Computed values

We ran HISS on NaErO$_{2}$ in I4$_{1}$/amd, no. 141 and found that its magnetic moment is 0.75 μB/atom.
When Ba$_{2}$Sr$_{2}$BeO$_{5}$ in P2$_{1}$2$_{1}$2$_{1}$, no. 19 is calculated with r²SCAN, the density is 5.13 g/cm³, the energy above competing phases is 70 meV/atom and the cohesive energy is 5.41 eV/atom.
When La2SnBi6 in C2/m is calculated with r2SCAN+rVV10, the mean Bader charge (La) is 1.37 e, the mean Bader charge (Sn) is -0.39 e and the mean Bader charge (Bi) is -0.39 e.
When CaCu$_{2}$O$_{4}$ in Pbcm, no. 57 is calculated with r²SCAN, the electron effective mass is 1.20 m_e.
We ran r²SCAN on HgBe$_{4}$TeSe$_{3}$ in R3m, no. 160 and found that its formation energy is -0.65 eV/atom.
We ran HSE06 on MnCaK2Cl6 in #148 and found that its sizes of the largest moments within atomic spheres (Mn) is 4.50 μB.
We ran r²SCAN on Ni$_{3}$Sn$_{2}$ in R$\bar{3}$m, no. 166 and found that its states at Fermi level with spin-orbit coupling is 0.57 per eV per atom.
When Ba5Ga in P4/mmm is calculated with r²SCAN, the formation energy is -0.12 eV/atom.
When Ga$_{2}$TaPO$_{8}$ in Cmmm, no. 65 (pressurized to 6 GPa) is calculated with TASK, the computed smallest direct gap is 2.992 eV.
Experiment gives unstrained ZrCo2 (Fd-3m) a density of 8.46 g/cm³. When C15 ZrCo$_{2}$ in Fd$\bar{3}$m, no. 227 (uniaxial [001] strain of -1.6%) is calculated with r²SCAN, the density is 8.726 g/cm³, the mean distance to the nearest neighbour is 2.538 Å, the shortest distance from Co to its first shell of neighbours is 2.406 Å, the longest distance from Co to its first shell of neighbours is 2.431 Å and the mean transverse strain is 0.538 %.
When SrHgO$_{2}$ in R$\bar{3}$m, no. 166 (temperature: 300 K) is calculated with r²SCAN, the median free path (heat carriers) is 76 nm, the median speed (heat carriers) is 2.1 km/s and the median lifetime (heat carriers) is 38 ps.
When the germanium–nitrogen complex (GeGa–NO) in monoclinic gallium oxide is calculated with r²SCAN (remark: the host may rearrange around Ge_Ga–N_O(+3)), the metastable transition level above valence band (+4/+3) is -0.69 eV.
We ran r2SCAN+rVV10 on ordered W$_{0.5}$Mo$_{0.5}$Se$_{2}$ in P$\bar{6}$m2, no. 187 and found that its spontaneous polarisation is 0.0 μC/cm².
We ran r2SCAN shifted to the HSE06 gap on K2NbO3F in I4mm and found that its refractive index at 589 nm (across c) is 1.94 and its refractive index at 589 nm (along c) is 1.82.
When ZrPdGe in Pnma, no. 62 is calculated with r2SCAN with spin–orbit coupling (remark: The undoped crystal's own electrons and holes change the coefficient by 10 μV/K or more up to 10²⁰ per cm³ at 300 K, up to 10²¹ at 600 K and up to 10²¹ at 900 K, and the second set's often at heavier doping and lower temperature too. Those values, of which some even have their sign reversed, hang on the overlap, and on giving electrons and holes the same relaxation time. HSE06 gives these bands no gap), the undoped carriers of each sign (300 K) is 1e+20 per cm³, the undoped carriers of each sign (600 K) is 1.8e+20 per cm³ and the undoped carriers of each sign (900 K) is 3.4e+20 per cm³.
We ran r²SCAN on Y$_{3}$Pd$_{4}$In$_{7}$ in C2/m, no. 12 and found that its states at the Fermi level is 0.43 per eV per atom.
We ran r²SCAN on LaNiGe$_{2}$ in Cmcm, no. 63 and found that its phonon energy below which half of the resistivity at 77 K lies is 14 meV.
When CaFe$_{2}$SiC in Cmcm, no. 63 is calculated with r²SCAN, the electrons per atom (filled shells, Fe 3d) is 6.8, the band centre from the Fermi level (filled shells, Fe 3d) is -2.43 eV, the electrons per atom (filled shells, Si 3p) is 3.3, the band centre from the Fermi level (filled shells, Si 3p) is -3.33 eV, the electrons per atom (filled shells, C 2p) is 3.4 and the band centre from the Fermi level (filled shells, C 2p) is -3.08 eV.
We ran r²SCAN on Sc$_{3}$BiSe$_{2}$ in Immm, no. 71 and found that its density is 6.117 g/cm³, its mean distance to the nearest neighbour is 2.758 Å, its lattice constant a is 3.987 Å, its lattice constant b is 5.703 Å, its lattice constant c is 11.98 Å and its mean distance from Se to its 6 nearest neighbours is 2.793 Å.
We ran PET-MAD-S 1.6 (machine-learned potential) on Hf3Mo4 in I4/mmm and found that its volume is 17.9 Å³/atom.
We ran MACE-MPA-0 (machine-learned potential) on ordered Mg$_{0.5}$Zn$_{0.5}$ZrRh in Imma, no. 74 and found that its transverse speed of sound in a polycrystal is 2.509 km/s and its elastic Debye temperature is 322.2 K.
We ran HSE06 on Sr substituting for Ba (10-fold site) in Ba3VO5 in I4/mcm (1 in 12) (remark: doubtful) and found that its computed widest gap near the Fermi level is 2.353 eV.
When CaCuAu in C2/m, no. 12 is calculated with r²SCAN, the interband ε2 (0.5 eV) is 65, the interband ε2 (0.75 eV) is 36, the interband ε2 (1 eV) is 20, the interband ε2 (1.25 eV) is 14, the interband ε2 (1.5 eV) is 14 and the interband ε2 (2 eV) is 18.
We ran r2SCAN with HSE06 band edges on a vacancy (VB) in alpha-rhombohedral boron (Wyckoff position 18h (0.14, 0.86, 0.14)) and found that its zero phonon line (electron capture at charge 0) is 1.48 eV, its relaxation energy (electron capture at charge 0) is 0.25 eV, its mean phonon energy (electron capture at charge 0) is 65 meV, its lower bound on the Huang Rhys factor (electron capture at charge 0) is 3.8, its classical barrier to nonradiative capture (electron capture at charge 0) is 1.55 eV and its emission peak if radiative (electron capture at charge 0) is 1.24 eV.
When the (021) surface of Cs3HTe2 in P21/c is calculated with r2SCAN+rVV10, the surface energy is 0.23 J/m2.
We ran HSE06 on defect antifluorite Li$_{6}$CoO$_{4}$ and found that its computed widest gap near the Fermi level is 3.959 eV, its computed gap between filled and empty levels is 3.959 eV and its largest spin moment on one atom is 2.561 μB.
When the (310) surface plane of Co$_{5}$Ir in C2/m, no. 12 (Co$_{5}$Ir-terminated, with Co$_{5}$Ir beneath) is calculated with r²SCAN, the outer atoms move out from slab middle (Ir) is -0.10 Å.
Measurements on Sc2O3 (Ia-3) find a static permittivity of 14. When cubic scandium oxide is calculated with BLYP, the static dielectric constant is 18.8.
We ran r2SCAN+rVV10 on Ba$_{2}$SrBi$_{2}$ in Cmc2$_{1}$, no. 36 and found that its energy above hull is 34 meV/atom, its cohesive energy is 3.42 eV/atom, its density is 5.73 g/cm³ and its formation energy with spin-orbit coupling is -1.106 eV/atom.
We ran r²SCAN on Th$_{2}$RuPt$_{3}$Si$_{4}$ in P$\bar{4}$m2, no. 115 and found that its plasma frequency is 3.45 eV, its rms Fermi velocity is 5.34 ×10⁵ m/s, its resistivity times mean free path is 23.0 ×10⁻¹⁶ Ω m², its lowest plasma frequency is 2.23 eV, its highest plasma frequency is 3.92 eV and its resistivity times mean free path along best axis is 18.1 ×10⁻¹⁶ Ω m².
We ran r²SCAN on MgPtSn$_{2}$ in C2, no. 5 and found that its formation energy is -0.42 eV/atom.
When SrPdGe in P2$_{1}$3, no. 198 is calculated with r²SCAN, the absorption of a small sphere in water (400 to 700 nm) is 20 μm²/μm³ and the absorption of a small sphere in water (700 to 1350 nm) is 6.8 μm²/μm³.